Calculated properties

According to r2SCAN+U, Sr6NiRu2O12 (#12) (at 600 kelvin) has an a-axis κph within one 100 nm crystallite of 1.7 W/(m·K), a lattice thermal conductivity κL of an individual 100 nm crystallite along the b axis of 1.9 W/(m·K) and a phonon thermal conductivity in the c direction inside one 100 nm grain of 1.6 W/(m·K). According to r²SCAN, Ni5SiAs (#123) has a V/N of 11.6 Å3/atom. According to r²SCAN, recoil-free γ-ray resonance absorption by neptunium-237 in Na3U2NpS6 (#12) has an isomeric shift of Np referred to NpAl2 of 22 mm/s. At the a fit to the RPA's screening (on r2SCAN's bands) level, CaSc2O4 (#62) shows an inverse screening length of 1.46 Å⁻¹. According to r²SCAN, YMg14Ti (Pm) has a slope of ln(magnetic moment) vs. ln(volume) of 0.77 and a bulk modulus B of 40.3 GPa. At the r2SCAN+rVV10 level, C10H16N6NiO6 (#14) shows a calculated minimum direct band gap of 1.48 eV. At the r2SCAN+rVV10 level, AmTl9Po6 (#87) shows a density of states at the Fermi level of 0.37 per eV per atom. At the HSE06 level, Pb4GeTe5 (#139) (cell parameters taken from Pb4SnTe5) shows a calculated direct gap Eg,dir of 1.221 eV. At the HSEsol level, a (001)-oriented surface of La2PdAs (#63) (slab thickness = 4.4 Å) shows a WF of 2.77 eV. According to r²SCAN, Ho4CdS2 (Cmcm) has a compression modulus of 79 GPa. At the mBEEF level, HgSc4As4Se (#160) (remark: doubtful) shows a conduction-band effective mass of 0.38 m_e. According to r²SCAN, Y4SbTe3 (#65) has a mass density of 6.046 g/cm^3, a mean nearest-neighbour distance of 3.056 angstrom, a unit-cell parameter a of 8.747 angstrom, a lattice parameter b of 12.37 angstrom, a c-axis lattice parameter of 4.369 angstrom and an average distance from the Sb site to its 6 nearest neighbors of 3.024 angstrom. At the r²SCAN level, Pu2ZnSi3 (#69) shows a magnitude of ms(Pu) with SOC of 4.73 μ_B. At the r²SCAN level, YPdPt2 (#123) shows a calculated Eg (with SOC) of 0.00 eV. At the GGA-PBEsol level, a (0001)-oriented surface of W3Mo2 (#166) (slab thickness = 4.5 Å) shows a specific surface energy of 3.75 J/m². At the r2SCAN+U level, alpha-Mn3O4 shows a compression modulus of 142 GPa. In the lab, it shows a bulk modulus of 137 GPa (hausmannite, powder, isothermal, K' assumed 4, diamond anvil cell XRD). At the r²SCAN level, a (11-24)-oriented surface of Ba3(BO3)P (#194) (O-terminated, with Ba beneath) (remark: The ionisation energy lies outside the usual range, so it may be wrong) shows a surface relaxation Δz of the outer O atoms (relative to the slab center, outward positive) of 0.04 angstrom. At the r²SCAN level, V5Al8 (#42) shows an orbital-resolved DOS at EF for V 3d (eV⁻¹ per V atom) of 0.39 and an orbital-resolved DOS at EF for Al 3p (eV⁻¹ per Al atom) of 0.093. According to r²SCAN, FeRh8 (#139) has a compression modulus of 263 GPa. According to G0W0@HSE06, double perovskite Ba2NiMoO6 has a minimum direct quasiparticle gap within a single spin channel (G_0W_0, HSE06 starting point) of 4.00 eV, a splitting between majority- and minority-spin conduction band edges in HSE06-based G0W0 of 0.00 eV, an Eg (G0W0/HSE06) of 3.99 eV and a VBM exchange splitting ΔEex (G₀W₀/HSE06) of 0.00 eV. According to r²SCAN, Ba2CuO3 (#71) has a unit-cell parameter a of 3.797 angstrom, a lattice parameter b of 4.117 angstrom and a c-axis lattice parameter of 13.07 angstrom. According to RPBE, the (110) surface of AcPtAl (P213) has a ΔE_H (RPBE) of -0.504 eV, a RPBE adsorption energy of CO of -1.03 eV and a DFT-RPBE adsorption energy of atomic hydrogen minus that of CO of 0.52 eV. According to r2SCAN+U, PtVO4 (#65) has a largest atom-resolved magnetic moment of 0.84 μ_B, a Js of 0.00 T and an energy of the lowest non-ferromagnetic order relative to the ferromagnetic state of -17 meV per magnetic atom. At the r²SCAN level, CoPd2GeSb7 (P1) shows a V/N of 22.9 Å3/atom. According to r²SCAN, Rb3CoH6 (Fm-3m) (at 3 GPa) has a V/N of 14.0 Å3/atom. According to r²SCAN, B20 PdAl (remark: metallic, and in good metals electrons carry most of the heat) has an electronic thermal conductivity from the Wiedemann–Franz law at 300 K of 55 W/(m·K), a bulk-to-shear modulus ratio of 2.25, a longitudinal sound velocity vL of 5.86 km s⁻¹, a vt of 3.10 km s⁻¹, an average sound velocity of 3.46 km s⁻¹, a θ_Debye of 424 K and a theoretical minimum κL of 1.1 W/(m·K). At the r²SCAN level, DyCoH6 (R-3m) shows a VB1–VB2 splitting of 0.00 eV. According to r2SCAN with hybrid band edges, amorphous Nb0.9Sr0.1O2.35 on GaN (remark: a learned potential made the glass) has a valence band offset (barrier for holes from GaN into Nb0.9Sr0.1O2.35) of 1.32 eV. According to HSE06, holes in LiSmCu2P2 (#164) has a Seebeck coefficient at 600 K and a carrier concentration of 1e+18 cm⁻³ of -14 μV K⁻¹, a Seebeck coefficient at 600 K and a carrier concentration of 1e+19 cm⁻³ of -13 μV K⁻¹, a Seebeck coefficient at 600 K and a carrier concentration of 1e+20 cm⁻³ of -8 μV K⁻¹ and a Seebeck coefficient at 600 K and a carrier concentration of 1e+21 cm⁻³ of 42 μV K⁻¹. According to r2SCAN+U, FeO (Immm) (remark: the magnetic order is undecided) has a largest atom-resolved magnetic moment of 3.45 μ_B and a Js of 0.00 T. Experimentally, FeO (Fm-3m) has an ordered moment of 4.03 μB (for Fe, for the composition Fe₀.₉₉O, at 8 K, by neutron diffraction, on a powder). According to r2SCAN + spin-orbit coupling, electrons in the conduction band of Pb2TmSbO6 (#148) has a Seebeck coefficient at 300 K and a carrier concentration of 1e+18 cm⁻³ of -498 μV K⁻¹, a Seebeck coefficient at 300 K and a carrier concentration of 1e+19 cm⁻³ of -303 μV K⁻¹, a Seebeck coefficient at 300 K and a carrier concentration of 1e+20 cm⁻³ of -128 μV K⁻¹ and a Seebeck coefficient at 300 K and a carrier concentration of 1e+21 cm⁻³ of -34 μV K⁻¹. According to r2SCAN + spin-orbit coupling, Ti6Fe5Ni (#65) has a MAE density of 0.025 MJ/m³, a magnetocrystalline anisotropy (MCA) of 0.0041 meV per magnetic atom and a net spin magnetization of 0.15 T.